r2SCAN+rVV10 gives LaSb2 (P21/c, #14) an E_form of -1.04 eV per atom. When LaSb2 (Cmce) is measured, the formation enthalpy is -276 kJ/mol (300 K, direct-reaction isoperibol calorimetry).
r²SCAN predicts that Li2B3ON3 (Pm, #6) has an E_form of -1.50 eV per atom.
MACE-MPA-0 (machine-learned potential) predicts that Hf4CO (Pmm2, #25) has an E_form of -1.27 eV per atom.
HSE gives NbBiO4 (Pnna, #52) an E_form of -2.14 eV per atom.
r²SCAN gives Ge7S2Se2Te3 (R-3m, #166) an E_form of -0.06 eV per atom.
r²SCAN gives SrBi2O6Te (R3, #146) an E_form of -1.59 eV per atom.
r2SCAN+rVV10 gives C12H12IN3O (P-1, #2) an E_form of -0.07 eV per atom.
r2SCAN-L gives CdSnS2 (Amm2) (remark: doubtful: it includes the strain energy of another functional's geometry) an E_form of -0.47 eV per atom.